Computed values

AlB2-type TaB2 (space group P6/mmm), at 3 GPa by DFT-PBEsol → S(298.15 K) 46.77 J/(mol K) [observed: TaB2 (P6/mmm) at ambient pressure: standard entropy = 44.4 J/(mol K) (298 K)]
LiIO3 (space group P63) by DFT-PBEsol → S(298.15 K) 107.55 J/(mol K)
K2PtBr4 (potassium tetrabromoplatinate(II)) (space group P4/mmm) by DFT-PBEsol → S(298.15 K) 328.09 J/(mol K)
D022 vanadium trialuminide (VAl3) by DFT-PBEsol → S(298.15 K) 83.24 J/(mol K)
RbLuS2 (space group R-3m) by PET-OMAD-S (machine-learned potential) → S(298.15 K) 153.32 J/(mol K)
CaMgSi2O6 (calcium magnesium metasilicate) (space group R-3) by PET-OMAD-S (machine-learned potential) → S(298.15 K) 127.9 J/(mol K) [observed: CaMgSi2O6 (diopside, C2/c): standard entropy = 34.2 cal/(mol K) (298 K)]
Hf2TiC2N (space group P-3m1) by DFT-PBEsol → S(298.15 K) 106.62 J/(mol K)
RuCoSi2 (space group P4/mmm) by PET-OMAD-S (machine-learned potential) → S(298.15 K) 103.64 J/(mol K)
GaBP2 (space group R3m) by PET-OMAD-S (machine-learned potential) → S(298.15 K) 75.48 J/(mol K)
Sc2InN3 (space group I4/mmm) by DFT-PBEsol → S(298.15 K) 111.66 J/(mol K)
MoWC2 (space group P-3m1) by DFT-PBEsol → S(298.15 K) 69.36 J/(mol K)
Ru2MoNi (space group P-6m2) by PET-OMAD-S (machine-learned potential) → S(298.15 K) 125.28 J/(mol K)
WC-type vanadium nitride (VN) by PET-OMAD-S (machine-learned potential) → S(298.15 K) 21.82 J/(mol K) [observed: VN (Fm-3m): standard entropy = 8.91 cal/(mol K) (298 K, S298 - S0, without zero-point entropy)]
CdZn2Se2Te (space group P3m1) by DFT-PBEsol → S(298.15 K) 242.28 J/(mol K)
HfSiO (space group P4/nmm) by DFT-PBEsol → S(298.15 K) 69.87 J/(mol K)
GaN (gallium nitride) by PET-OMAD-S (machine-learned potential) → S(298.15 K) 33.80 J/(mol K) [observed: standard entropy = 36.4 J/(mol K) (at 298 K, by low-temperature heat-capacity calorimetry)]
Ga2AlP2Sb (space group P3m1) by PET-OMAD-S (machine-learned potential) → S(298.15 K) 176.28 J/(mol K)
Hf2TaC3 (space group P-3m1) by DFT-PBEsol → S(298.15 K) 118.56 J/(mol K)
α-B (space group R-3m) by DFT-PBEsol → S(298.15 K) 5.288 J/(mol K) [observed: B (β-rhombohedral, R-3m): standard entropy = 5.86 J/(mol K) (298 K)]
InAl2As3 (space group P3m1) by DFT-PBEsol → S(298.15 K) 189.96 J/(mol K)
hexagonal Na3Sb (space group P63/mmc) by DFT-PBEsol → S(298.15 K) 170.92 J/(mol K) [observed: standard entropy = 176.2 J/(mol K) (298 K)]
Sc3InN4 (space group I4/mmm) by PET-OMAD-S (machine-learned potential) → S(298.15 K) 143.36 J/(mol K)
Ru (ruthenium) by PET-OMAD-S (machine-learned potential) → S(298.15 K) 26.82 J/(mol K) [observed: standard entropy = 6.82 cal/(mol K) (298 K, low-temperature calorimetry)]
GeSi7 (space group R3m) by DFT-PBEsol → S(298.15 K) 166.40 J/(mol K)